DFT results

1. Ti3Mo2Ga intermetallic in Cmmm: DFT (r2SCAN) ε1 at 633 nm 0.75, imaginary permittivity ε″ at 633 nm 31
2. Cu2GeS2Se in Imm2: HISS lowest zone-center optical phonon frequency (negative if imaginary) 72.01 cm^-1
3. cesium cobalt palladium selenide (Cs2CoPd2Se4) in Fmmm: r2SCAN+rVV10 effective mass of electrons along the crystallographic a axis 0.55 m_e, conduction-band effective mass along b 2.1 m_e, me*[001] 3.5 m_e
4. lithium niobium bismuth oxide (Li3Nb2BiO9) in P-3m1: DFT (PBEsol) lowest zone-center optical phonon frequency (negative if imaginary) -200.2 cm^-1, average electronic part of the relative permittivity 5.519, directionally averaged long-wavelength refractive index 2.349
5. In3CdAsTe4 in P1: DFT (r2SCAN) compression modulus 29 GPa
6. scandium nickel silicide (ScNi5Si2) in Immm: DFT (r2SCAN) elastic stiffness constant C11 217 GPa, elastic stiffness constant C12 125 GPa, elastic stiffness constant C13 147 GPa, elastic stiffness constant C22 341 GPa, elastic stiffness constant C23 111 GPa, elastic stiffness constant C33 269 GPa
7. W2Sc2Sr2BaKO12 in P-4m2: r2SCAN+rVV10 plasma frequency ωp along a 2.43 eV, plasma energy along the b direction 2.43 eV, plasma frequency along the c axis 2.45 eV, plasma frequency maximized over polarization directions 2.45 eV
8. cubic PbS(100)/hexagonal InN(11-20) heterojunction: r2SCAN+rVV10 with HSE06 band edges VBM of PbS relative to InN 1.36 eV
9. magnesium cadmium telluride (MgCdTe2) in I-42d, Mg 2p3/2 core level: hybrid DFT (HSE06) EB referred to the valence-band maximum (VBM) 49.45 eV
10. monoclinic Al13Co4 in C2/m, pH: 7: a Pourbaix diagram (r2SCAN, with tabulated energies of ions and oxides) Pourbaix decomposition energy at pH 7 and 0 V 3.16 eV per atom, fraction of non-O, non-H atoms dissolved or released as gas at pH 7 and 0 V 24 %
11. indium aluminum nitride (In2Al3N5) in R-3m, under an applied pressure of 2.5 GPa: PET-OMat-S (machine-learned potential) average volume per atom 10.1 Å³ per atom
12. tetragonal PbTiO3 in P4mm, O vacancy, site 1b at 0.5 0.5 0.84: hybrid DFT (HSE06) (remark: further charges may be stable) zero-phonon line (ZPL) for hole capture at q = +1 2.38 eV, dFC (hole capture, initial charge state +1) 1.11 eV, average phonon energy ⟨ħω⟩ for hole trapping at a defect of charge +1 85 meV, lower bound on the Huang–Rhys factor S for hole capture in charge state +1 13.1, ΔEb (classical, nonradiative hole capture, q = +1) 0.36 eV, luminescence band maximum for radiative capture of a hole by the defect with charge +1 1.27 eV
13. Sr2Rh2Zn3 intermetallic in C2/m: DFT (r2SCAN) intraband plasma frequency Ωp 3.8 eV, square root of the mean-square Fermi velocity 0.53 ×10⁶ m/s, total DOS at the Fermi level (both spins) 0.42 per eV per atom, electron-phonon coupling strength 0.33, electron-phonon coupling parameter for transport 0.33, energy below which phonons contribute 50% of the transport coupling constant λtr 12 meV
14. lanthanum gold nitride (La6AuN) in R-3: DFT (r2SCAN) PDOS(EF) of lanthanum 5d orbitals per eV per atom of La 0.72, PDOS(EF) of lanthanum 4f orbitals per eV per atom of La 0.066, PDOS(EF) of gold 5d orbitals per eV per atom of Au 0.048, PDOS(EF) of nitrogen 2p orbitals per eV per atom of N 0.056
15. barium strontium gallium oxide (BaSrGa4O8) in Imm2, electrons: r2SCAN with spin–orbit coupling Seebeck coefficient at 300 K and a carrier concentration of 1e+18 cm⁻³ -366 μV/K, Seebeck coefficient at 300 K and a carrier concentration of 1e+19 cm⁻³ -180 μV/K, Seebeck coefficient at 300 K and a carrier concentration of 1e+20 cm⁻³ -53 μV/K
16. VY2AsO8 in I-4m2: DFT (PBEsol) conduction-band effective mass 2.13 m_e
17. NbAtCl3 in Immm: r2SCAN+rVV10 energy above the convex hull 26 meV per atom, ρ 4.67 g cm⁻³, formation energy per atom including spin-orbit coupling -1.264 eV per atom
18. calcium yttrium selenide (Ca6YSe8) in Fm-3m, neutral Se vacancy (5-fold site), 30-atom supercell, referenced to the pure elements: r2SCAN+D3(BJ)-ATM formation energy E_f 0.96 eV
19. (1 1 1) C15b Laves phase Ni4MgCa surface, Ca-terminated, with 3 Ni beneath and, on the other side, Ni-terminated, with Mg beneath: DFT (r2SCAN) average surface energy of the two slab faces 1.52 J m-2, average of the principal surface stresses (mean of both faces, tension positive) 2.6 N/m
20. K4TeO5 in I4: DFT (r2SCAN) energy above the convex hull 0.0 meV per atom, E_coh per atom 3.59 eV per atom, ρ 3.38 g cm⁻³, formation energy per atom including spin-orbit coupling -1.593 eV per atom
21. YAg2ScO4 in P-3m1: DFT (r2SCAN) u_rms of O along c at 298 K 0.081 angstrom, u_rms of O perpendicular to c at 298 K 0.089 angstrom
22. In6N4PAs in P3m1: DFT (r2SCAN) ρ 6.216 g cm⁻³, mean NN distance 2.250 angstrom, cell length a 3.750 angstrom, unit-cell edge length c 18.67 angstrom, average distance from the In site to the atoms in its nearest-neighbour shell 2.275 angstrom
23. YCo3 in R-3m: DFT (r2SCAN) resistivity × MFP, worst axis 17.7 ×10⁻¹⁶ Ω m², spin polarization of the current 55 %
24. SrCuAs in P63/mmc, at 600 K: DFT (r2SCAN) phonon thermal conductivity along the a axis 2.9 W/(m K), b-axis lattice thermal conductivity 2.9 W/(m K), phonon thermal conductivity parallel to c 2.0 W/(m K)
25. Mg2RhPd9 in P4/mmm: r2SCAN with spin–orbit coupling magnetocrystalline anisotropy energy per unit volume 0.13 MJ/m³, MCA energy 0.14 meV per magnetic atom
26. Mo(110)/Ta2O5(111) (B-type pentoxide type) interface: r2SCAN+rVV10 (remark: this method failed a lab check: a work of adhesion's change between two substrates) W_sep 1.88 J m-2, work of adhesion (limited to the metal's work of cohesion) 1.88 J m-2, wetting angle 116 °
27. barium zirconium oxide (Ba2Zr3O8) in C2/m: DFT (r2SCAN) Ba 5p orbital occupancy per atom 5.9, occupied Ba 5p band center relative to the valence band maximum -10.03 eV, Zr 4d orbital occupancy per atom 1.8, occupied Zr 4d band center relative to the valence band maximum -2.51 eV, O 2p orbital occupancy per atom 5.0, occupied O 2p band center relative to the valence band maximum -1.55 eV
28. delafossite CoPdO2 in R-3m, under uniaxial strain of +1% in the [0001] direction: DFT (LDA) calculated bandgap 0.00 eV; vs experiment: unstrained CoPdO2 (R-3m): band gap = 0 eV (a metal, no gap)
29. magnesium oxide (MgO) in Ibam: DFT (r2SCAN) rms atomic displacement of magnesium per Cartesian direction at 0 K 0.048 angstrom, rms atomic displacement of oxygen per Cartesian direction at 0 K 0.052 angstrom
30. MgCu4Al intermetallic in F-43m: DFT (r2SCAN) E_f -0.13 eV per atom
31. CeAsO4Cl in C2/m: DFT (r2SCAN) zz component of the Cl electric-field-gradient tensor in its principal axis system -4.96 ×10²¹ V/m², Cl-site field-gradient asymmetry parameter 0.88, Cl NQCC (absolute value) 9.81 MHz, highest Cl NQR frequency 5.50 MHz
32. InSnBi intermetallic in Fddd: DFT (PBEsol) average volume per atom 28.7 Å³ per atom